Computed values

Crystal	Symmetry	Case	Functional	Result	experiment
AlGaO<sub>3</sub>	R3m, rhombohedral	+0.5% biaxial strain in the (0001) plane	PBE+D3(BJ)	strain normal to the (0001) plane -1.263 %	-
lead palladium oxide	Imma, orthorhombic	-	DFT-r2SCAN	volume 15.2 Å³ per atom	volume 15.05 Å³/atom (diffraction)
TlRb<sub>3</sub>AsTe<sub>4</sub>	P3, trigonal	-	r2SCAN+rVV10	density 4.88 g/cm³; energy above competing phases 42 meV/atom; cohesive energy 2.71 eV/atom	-
KOH·H<sub>2</sub>O	P2<sub>1</sub>, monoclinic	-	HSE06+D3	computed band gap 6.37 eV	-
Al<sub>2</sub>CeLaO<sub>6</sub>	R32, rhombohedral	-	DFT-r2SCAN	density 6.58 g/cm³; cohesive energy 6.81 eV/atom	-
inverse perovskite InSc<sub>3</sub>N	-	-	PET-OMAD-S (machine-learned potential)	volume 17.2 Å³ per atom	volume 17.60 Å³/atom (diffraction)
LiNiPO<sub>4</sub>F	P-1, triclinic	-	DFT-r2SCAN	density 3.68 g/cm³; energy above competing phases 34 meV/atom; cohesive energy 4.85 eV/atom	-
OsWTa	P4mm, tetragonal	-	DFT-r2SCAN	density 19.25 g/cm³; cohesive energy 8.15 eV/atom; states at Fermi level 0.79 per eV per atom	-
Ag(100)|MgO|NiO at −0.6% strain	-	-	VASP (PBE+U)	work function 3.68 eV; ordering energy 48.3 meV; work of separation 0.346 J/m²	-
MnFeSSe	R3m, rhombohedral	(11-20) surface, 5.2 Å film	SevenNet-l3i5 (machine-learned potential)	surface energy 0.30 J/m²	-
InMg<sub>3</sub>Sr<sub>2</sub>	P6<sub>3</sub>/mmc, hexagonal	-	DFT-r2SCAN	volume 29.8 Å³ per atom	-
VNaCs<sub>2</sub>F<sub>6</sub>	R-3m, rhombohedral	-	r2SCAN+U	formation energy -3.18 eV per atom	-
WOTeCl₆	C2, monoclinic	-	DFT-HSE06	computed band gap 0.84 eV	-
Al<sub>2</sub>CuRu	P4/mmm, tetragonal	-	MACE-MPA-0 (machine-learned potential)	lowest optical phonon at the zone centre (negative if imaginary) 119.4 cm⁻¹	-
TlPO4	Cmcm	-	r2SCAN+rVV10	density 6.44 g/cm³; energy above competing phases -34 meV/atom; cohesive energy 4.69 eV/atom	-
P<sub>4</sub>O<sub>6</sub>S<sub>4</sub>	R3c, rhombohedral	-	DFT-HSE06	computed least direct gap 5.68 eV	-